DFT results

Ti3Ru2Rh (space group P4/mmm) was studied in r2SCAN, where its resistivity times mean free path along worst axis equals 19.1 ×10⁻¹⁶ Ω m².

Within r2SCAN+rVV10, C8H23AgN2O5 (space group P-1) is found to have an elastic constant (C44) of 7.6 GPa, an elastic constant (C55) of 7.3 GPa, an elastic constant (C66) of 7.1 GPa, an elastic constant (C14) of -2.2 GPa, an elastic constant (C15) of 2.2 GPa and an elastic constant (C16) of -2.4 GPa.

cubic cesium rubidium rhodium chloride Cs2RbRhCl6 (space group #225) was studied in HSE06, where its computed band gap equals 3.54 eV.

Within r2SCAN with HSE06 band edges, Cr on Ta's site in Sr2GaTaO6 (space group I4/m) (in the growth that favours it most) is found to have a formation energy with Fermi level at valence band top (charge -1) of 2.88 eV, a formation energy with Fermi level at valence band top (charge -2) of 5.50 eV and a formation energy with Fermi level at valence band top (charge -3) of 11.45 eV.

The (110) facet of orthorhombic NiSeO3 (nickel selenite) (space group #62) (outermost layer a half layer of Se2O2, subsurface O) was studied in r2SCAN+U, where its empty surface states below conduction bottom equals 0.53 eV and its tensile surface stress averaged over directions equals 0.2 N/m.

PtS (space group P42/mmc) was studied in r2SCAN + spin-orbit coupling (remark: The undoped crystal's own electrons and holes change the coefficient by 10 μV/K or more up to 10¹⁸ per cm³ at 600 K and up to 10¹⁹ at 900 K, and the second set's often at heavier doping and lower temperature too. Those values, of which some even have their sign reversed, hang on the gap, and on giving electrons and holes the same relaxation time. r2SCAN usually makes a gap too narrow. HSE06 gives these bands a gap of 1.48 eV), where its undoped carriers of each sign (600 K) equals 1.3e+17 per cm³ and its undoped carriers of each sign (900 K) equals 2.8e+18 per cm³.

V as a dilute alloying solute in FeB-type titanium monosilicide was studied in r2SCAN, where its heat of solution of V equals -0.70 eV, its heat of solution of V at saturation equals 0.50 eV and its change of volume by one atom of V equals -3.6 Å³.

trigonal zirconium niobium tantalum sulfide ZrNb2TaS8 (space group #156) was studied in rVV10, where its lowest optical phonon at the zone centre (negative if imaginary) equals 12.39 cm⁻¹.

CrTiCl6 (space group C2/c) was studied in r2SCAN+U+rVV10, where its energy above hull equals 5 meV/atom and its density equals 2.78 g/cm³.

Within r2SCAN, orthorhombic intermetallic Ca2RhPdSn4 (space group #38) is found to have a states at the Fermi level of 0.38 per eV per atom.

Within r2SCAN, tetragonal intermetallic Cu2Au5In (space group #139) is found to have a bulk modulus of 142 GPa.

Within MVS, an Au_Mo center in molybdite (molybdenum trioxide) (25% Au) is found to have a net spin moment of the cell of 1.054 μB and a largest spin moment on one atom of 0.673 μB.

monoclinic In2Si2O7 (indium disilicate) (space group #12) (-2.4% uniaxial strain along [010]) was studied in r2SCAN, where its lattice constant a equals 6.676 Å, its lattice constant b equals 8.427 Å, its lattice constant c equals 4.754 Å, its density equals 5.056 g/cm³, its mean distance to the nearest neighbour equals 1.713 Å and its shortest distance from In to its first shell of neighbours equals 2.112 Å. In experiments on In2Si2O7 (C2/m), a = 6.626, b = 8.604, c = 4.707 Å (single crystal, 300 K, single-crystal X-ray diffraction, on the paper's own axes). In experiments on unstrained In2Si2O7 (C2/m), the density is 5112 kg/m³.

Within r2SCAN, langasite-type SNGS (remark: signs depend on the cell's orientation) is found to have an ions' part of the Pockels coefficient (r11) of -0.04 pm/V and an ions' part of the Pockels coefficient (r41) of 0.17 pm/V.

Within r2SCAN, K2(SH)(SeH) (space group Pm) is found to have a nearest neighbours (H–S) of 1.35 Å, a nearest neighbours (H–Se) of 1.47 Å and a nearest neighbours (K–S) of 3.29 Å.

Ca6Pd2In (space group Immm) was studied in r2SCAN, where its volume equals 29.4 Å³/atom.

Within r2SCAN, Ti6In2C (space group Fm-3m) is found to have an electrons per atom (filled shells, C 2p) of 3.4 and a band centre from the Fermi level (filled shells, C 2p) of -3.68 eV.

Within OFR2, hexagonal tantalum nickel silicide TaNiSi (space group #187) is found to have a volume of 13.3 Å³/atom.

Within HSE06, amorphous Si57Y30Sc13 oxynitride with 23% N (remark: a learned potential made the glass) is found to have a computed gap with tail states of 4.569 eV.

Within r2SCAN+rVV10, C8H20N2O2Sn (space group Aea2) is found to have an electron effective mass of 1.70 m_e.

CdI2-type nickel dioxide was studied in r2SCAN+U, where its volume equals 10.3 Å³/atom.

trigonal Pb2Sb2Te5 (space group #164) was studied in r2SCAN+rVV10, where its energy above hull equals 10 meV/atom, its cohesive energy equals 2.98 eV/atom, its density equals 7.17 g/cm³ and its formation energy with spin-orbit coupling equals -0.236 eV/atom.

tetragonal SrAg2GeSi (space group #107) was studied in r2SCAN+SOC, where its density of states within about 0.4 eV of the Fermi level equals 0.300 states/eV per atom.

Within M06-SX, rhombohedral SiP (silicon phosphide) (space group #160) (+3% uniaxial strain along [1-100], other dimensions held) is found to have a computed band gap of 0.61 eV. As measured, unstrained SiP (Cmc21) has a band gap of 1.71 eV.

rhombohedral intermetallic Sr2Rh3Zn (space group #166) was studied in PBEsol, where its density equals 8.19 g/cm³, its energy above competing phases equals -14 meV/atom and its states at Fermi level equals 0.73 per eV per atom.

Within LDA, trigonal Cd3Mg3S2Te4 (space group #156) is found to have an electron effective mass of 0.16 m_e.

Within r2SCAN, FePt5Bi (space group P4/mmm) is found to have a magnetic moment of 0.00 μB/atom.

Within a hydrogen-like model (on r2SCAN's band mass), O vacancy in SrGeO3 (space group Pm-3m) (remark: a hydrogen-like estimate) is found to have a defect's donor level by HSE06, below the conduction-band bottom of 0.01 eV and a distance of the anion vacancy's deepest level from a band edge, by HSE06 of 0.02 eV.

Within QSGW with the vertex, rock-salt cesium fluoride (space group #225) (on the r2SCAN structure) is found to have a computed least direct gap of 10.46 eV.

Within r2SCAN+rVV10, Fdd2 Y3Ge5 (001) with an I4_1/amd Mo2N (100) overlayer, lattice match 2 is found to have a work of separation of 3.17 J/m², a shortest distance across of 2.12 Å and a contact potential of -0.389 eV.

rhombohedral CaZrO3 (calcium zirconate) (space group #148) was studied in r2SCAN (remark: without LO-TO splitting), where its highest zone-center phonon equals 653 cm-1.

monoclinic copper hafnium selenide Cu2HfSe3 (space group #12) was studied in r2SCAN + spin-orbit coupling (remark: The undoped crystal's own electrons and holes change the coefficient by 10 μV/K or more up to 10¹⁸ per cm³ at 600 K and up to 10¹⁹ at 900 K, and the second set's often at heavier doping and lower temperature too. Those values, of which some even have their sign reversed, hang on the gap, and on giving electrons and holes the same relaxation time. r2SCAN usually makes a gap too narrow), where its undoped conductivity over relaxation time (600 K) equals 0.0075 ×10¹⁸ per Ω m s and its undoped conductivity over relaxation time (900 K) equals 0.14 ×10¹⁸ per Ω m s.